Computed values

gallium antimonide (GaSb), +2% uniaxial strain along [001] by PBEsol => shear modulus (Hill average) 30.51 GPa, Young's modulus (Hill average) 75.94 GPa, energy relative to the unstrained cell 1.852 meV/atom, Poisson's ratio (Hill average) 0.245, longitudinal speed of sound in a polycrystal 4.038 km/s, transverse speed of sound in a polycrystal 2.348 km/s [measured: unstrained GaSb (F-43m): shear modulus 34.2 GPa (isotropic average of measured elastic constants), longitudinal speed of sound 4.3 km/s, transverse speed of sound 2.52 km/s; unstrained GaSb (sphalerite, F-43m): Young's modulus 76 GPa, Poisson's ratio 0.3]
sodium sulfite (Na2SO3) [P-3] by HSE06 => calculated least direct gap 6.72 eV, density 2.62 g/cm³, energy above competing phases 81 meV/atom [measured: density 2.63 g/cm³ (printed as specific gravity)]
cesium perrhenate (CsReO4) [I41/a] by r2SCAN => density 4.95 g/cm³, energy above competing phases -200 meV/atom, cohesive energy 5.32 eV/atom [measured: CsReO4 (orthorhombic H0_4, Pnma): density 4.99 g/cm³]
C54 titanium disilicide, Nb atom occupying a Ti lattice site (NbTi), 12.5% Nb by vdW-DF-cx => density of states within about 0.4 eV of the Fermi level 0.316 states/eV per atom
ordered Cd0.5Hg0.5Se0.5Te0.5 [P3m1] by PBEsol (remark: without LO-TO splitting) => highest zone-center phonon 174 cm-1
ordered In0.5Al0.5N [R3m], +0.8% biaxial strain in the (0001) plane by r2SCAN => hole mass (harmonic mean over directions) 0.412 m_e, energy relative to the unstrained cell 1.717 meV/atom, mean in-plane stress, positive in tension 2.756 GPa
CsHPO3 [P-1] by r²SCAN+rVV10 => volume 18 Å³/atom
Pd-In-Pb compound Pd6InPb [Fm-3m] by r2SCAN => density 12.14 g/cm³, energy above competing phases 19 meV/atom, cohesive energy 4.12 eV/atom, states at Fermi level 0.65 per eV per atom
KRuO3 [R-3] by HSE06 => largest atomic moment 1.54 μB, magnetisation 0.00 T, lead of parallel spins over the best other order -496 meV per magnetic atom
ThNBr [P4/nmm] by r²SCAN+rVV10 => density 8.52 g/cm³, energy above competing phases -339 meV/atom, cohesive energy 6.48 eV/atom
delta′-dititanium nitride by r2SCAN => shear strain at the peak stress 30 %, ideal shear strength of the (001) planes along a 29.7 GPa
InBN2 [P3m1] by HSE06 => calculated smallest direct gap 1.837 eV
MgNiS2 (magnesium nickel sulfide) [R-3m] by r²SCAN+rVV10 => density 3.86 g/cm³, cohesive energy 4.24 eV/atom
Lu2MgTiO6 (lutetium magnesium titanium oxide) [P21/c] by r2SCAN => calculated band gap 3.8 eV
wurtzite cadmium oxide by PET-OMAD-S (machine-learned potential) => lowest optical phonon at the zone centre (negative if imaginary) 48.92 cm⁻¹
ordered Na0.25Li0.75Cl [Pm-3m] by optB88-vdW => calculated band gap 6.0 eV
FeRbSeS [Immm] by r²SCAN+rVV10 => formation energy -1.0 eV/atom
nitrosyl bromide (NOBr) [Pnma] by an optimally tuned hybrid with spin-orbit coupling => calculated band gap 4.0 eV
rhombohedral sodium azide, at 2.5 GPa by PBEsol+D3(BJ) => hole mass (harmonic mean over directions) 2.001 m_e
Li-Hf-Re compound LiHf2Re [Fm-3m] by linear response in PBEsol => electron-phonon coupling λ 0.45
hexagonal molybdenum phosphide by r2SCAN => volume 14 Å³/atom [measured: volume 14.35 Å³/atom (diffraction)]
Ti-Ta-Al compound TiTaAl2 [P4/mmm] by PBE (remark: doubtful) => mean Fermi velocity 3.726 10⁵ m/s
ordered Ba0.5Sr0.5O [R-3m] by a calculation of effective masses (r²SCAN on HSE06's structure, without spin-orbit coupling) => mean hole mass in r2SCAN 1.46 mₑ, density-of-states mass of the electrons 1.49 mₑ, electron mass in the lightest direction 0.65 mₑ, electron mass in the heaviest direction 0.67 mₑ, electrons' distance to the next band at their edge 1.41 eV, density-of-states mass of the holes 1.77 mₑ
KIr2O6 (potassium iridium oxide) [P-31m] by r2SCAN => magnetic moment 0.0 μB/atom
HgBeS2 (mercury beryllium sulfide) [R3m] by LDA => elastic Debye temperature 279.5 K
ordered AlAs0.5Sb0.5 [P-4m2], +2.4% uniaxial strain along [001] by LDA => volume 25 Å³/atom
V3HfCN3 [P4mm] by PBEsol => lowest optical phonon at the zone centre (negative if imaginary) 96.22 cm⁻¹
BaZr(BO3)2 [R-3m] by r²SCANh => calculated least direct gap 5.54 eV, density 4.40 g/cm³
HfPtSi [F-43m] by RPBE => formation energy -1.0 eV/atom
Mo-Mn compound MoMn [Pm-3m] by PBE => volume 13 Å³/atom
CaPb2I6 (calcium lead iodide) [P-31m] by r²SCAN+rVV10 => density 5.37 g/cm³, energy above competing phases 0 meV/atom, cohesive energy 3.01 eV/atom
omega-zirconium [P6/mmm], neutral C at an interstitial site (C_i), 36-atom cell, from the pure elements by PBE => formation energy -1.6 eV